| formula | space group | case | method | remark | largest local magnetic moment (spin contribution) [Bohr magnetons] | expt. |
|---|---|---|---|---|---|---|
| Fr2MoAgCl6 | Fm-3m | on the lattice of Fr2MoAgBr6 | r²SCANh | - | 2.382 | - |
| CuGeF4 | C2/c, monoclinic | keeping the MnGeF4 lattice | HSE06 | - | 0.822 | - |
| MnC18N5H16O4 | P-1 | +4.5% uniaxial strain along [001], other dimensions held | mBEEF | - | 3.670 | - |
| K2H2MnOF5 | P21/m, monoclinic | neutral Mn interstitial, 44-atom simulation cell | PBEsol | not the ground state; doubtful | 4.207 | - |
| Li4NiBiO6 | C2/c, monoclinic | - | PBE+U | - | 1.200 | - |
| Ba3FeRuZnO9 | P3m1, trigonal | - | HSE06 | not the ground state | 3.045 | - |
| Li2O | Fm-3m | Mo substituting for Li, 1 in 32 | r2SCAN | doubtful: two programs disagree under PBEsol | 3.389 | - |
| VSnS4 | P2/c, monoclinic | free-standing 2D crystal, 1 layer thick | r²SCAN+D3(BJ) | - | 1.176 | - |
| Pb2FeTaO6 (lead iron tantalate) | Pmm2, orthorhombic | +2% uniaxial strain parallel to [001] | HSE06 | not the ground state | 4.210 | unstrained Pb2FeTaO6 (alloy, R3m): ordered moment 3.08 μB (for Fe, 10 K, neutron powder diffraction) |
| MnZr3O4F6 | Fm-3m, cubic | - | r2SCAN | - | 4.660 | - |
| GaSe (gallium selenide) | P-6m2, hexagonal | B-on-Se substitution (site 1 of 2), 1 of 16 replaced | rVV10 | - | 0.073 | - |
| MgHg2MnTe4 | P-4m2, tetragonal | - | EV93 | not the ground state | 4.314 | - |